DFT results

r2SCAN predicts that MgPd2Zn2Ga2 (R-3m) has a field gradient Vzz (Mg) of 0.19 ×10²¹ V/m², a field gradient's asymmetry (Mg) of 0.00, a quadrupole coupling size (Mg) of 0.897 MHz, a highest NQR line (Mg) of 0.269 MHz, a field gradient Vzz (Pd) of 2.82 ×10²¹ V/m² and a field gradient's asymmetry (Pd) of 0.00. r2SCAN predicts that the neutral boron vacancy in Sc3SnB (Pm-3m) (under boron-rich conditions) has a unrelaxed formation energy of 1.48 eV and a change of net moment of 0.0 μB. r2SCAN gives HfNbMnFe (P4mm) a mean Bader basin volume (Hf) of 13.8 Å³, a mean Bader basin volume (Nb) of 14.5 Å³, a mean Bader basin volume (Mn) of 15.4 Å³ and a mean Bader basin volume (Fe) of 15.7 Å³. r2SCAN + spin-orbit coupling gives TiVF6 (R-3) a magnetic anisotropy constant of -0.018 MJ/m³, a magnetic anisotropy energy of -0.012 meV per magnetic atom and a spin magnetisation of 0.32 T. PBEsol predicts that Mg2Be3S4Se (Imm2) (remark: without LO-TO splitting) has a highest zone-center phonon of 593 cm⁻¹. r2SCAN gives Sr3AgPtO6 (R-3c) a states at the Fermi level per eV per atom of its element (Ag 4d) of 0.70, a states at the Fermi level per eV per atom of its element (Sr 4d) of 0.034, a states at the Fermi level per eV per atom of its element (Pt 5d) of 0.73 and a states at the Fermi level per eV per atom of its element (O 2p) of 0.36. r2SCAN predicts that PdP2O7 (P2_1/c) has a formation energy of -1.71 eV per atom. HSE06 predicts that Na4RaP2 (R-3m) has a formation energy of -0.55 eV per atom. r2SCAN+U predicts that Rb2KCeCl6 (P21/c) has a site moments (Ce) of 0.99 μB. r2SCAN predicts that NiTi2S4 (Fd-3m) has a field gradient Vzz (Ni) of 0.00 ×10²¹ V/m², a field gradient Vzz (Ti) of 1.29 ×10²¹ V/m², a field gradient's asymmetry (Ti) of 0.00, a quadrupole coupling size (Ti) of 7.68 MHz, a highest NQR line (Ti) of 1.65 MHz and a field gradient Vzz (S) of 1.68 ×10²¹ V/m². rev-vdW-DF2 predicts that Ge2SeS (Pmn21) has a formation energy of -0.28 eV per atom. r2SCAN predicts that SrLa2MgCo (P4/mmm) has a colour CIELAB (L*) of 78, a colour CIELAB (a*) of 1, a colour CIELAB (b*) of 0.00 and a colour CIELAB (C*) of 1. r2SCAN predicts that calcium tungsten oxide (CaWO4) (P2/c) (temperature: 300 K) has a frequency below which heat is carried (50%) of 64 cm-1 and a frequency below which heat is carried (90%) of 318 cm-1. PBEsol predicts that Sc2AgZn (P4/mmm) has an elastic Debye temperature of 335.3 K. r2SCAN gives ScTa3Mn8 (Cm) (remark: metallic, and in good metals electrons carry most of the heat) a bulk over shear modulus of 1.00, a longitudinal sound speed of 4.77 km/s, a transverse sound speed of 3.13 km/s, a mean sound speed of 3.42 km/s, a Debye temperature of 416 K and a minimum lattice thermal conductivity of 1.0 W/(m K). r2SCAN+rVV10, against HSE06's band edges predicts that an interstitial hydrogen atom in monoclinic gallium(II) telluride (remark: relaxed again to an a axis 6% shorter than its try's) has a defect's donor level, below the conduction-band bottom of 0.89 eV, a defect's acceptor level, above the valence-band top of 0.79 eV, a defect's deepest level, from the nearer band edge of 0.79 eV and a formation energy of interstitial H⁺ at the valence-band top of 0.93 eV. r2SCAN+U predicts that 12R-Rb2LiFeF6 has a hole mass (in the ab plane) of 19 m_e. r2SCAN predicts that GdInO2 (C2/m) has a formation energy of -2.67 eV per atom. HSE06 gives CsMnP (P4/nmm) an electronic permittivity of 6.98, a refractive index of 2.64, a birefringence of 0.403, a reflectance below the gap of 0.203 and an electronic polarisability of 12.5 Å³ per formula unit. M11 gives ordered In0.5Al0.5P (R3m) (ε_biax = +1% in the (11-20) plane) a calculated smallest direct gap of 6.861 eV. In experiments on In0.5Al0.5P (alloy, F-43m), the smallest direct gap is 2.69 eV (film, 5 K). r2SCAN predicts that neodymium oxytungstate (Nd2WO6) (P2_12_12_1) has a highest polar longitudinal frequency of 834 cm-1. r2SCAN predicts that LiMnIO6 (P312) has an electron effective mass of 2.50 electron masses. r2SCAN+U predicts that Li6CoV(CO3)2(PO4)2 (Pm) has a magnetic moment of 0.00 μB per atom. HSE06 + spin-orbit coupling predicts that the interface of Ge0.3125Si0.6875 with Ge, coherently strained to (001)-oriented Si0.25Ge0.75 has an electron barrier from the first layer into the second of 0.476 eV, a hole barrier from the first layer into the second of -0.503 eV, a calculated first layer's gap of 0.730 eV and a calculated second layer's gap of 0.704 eV.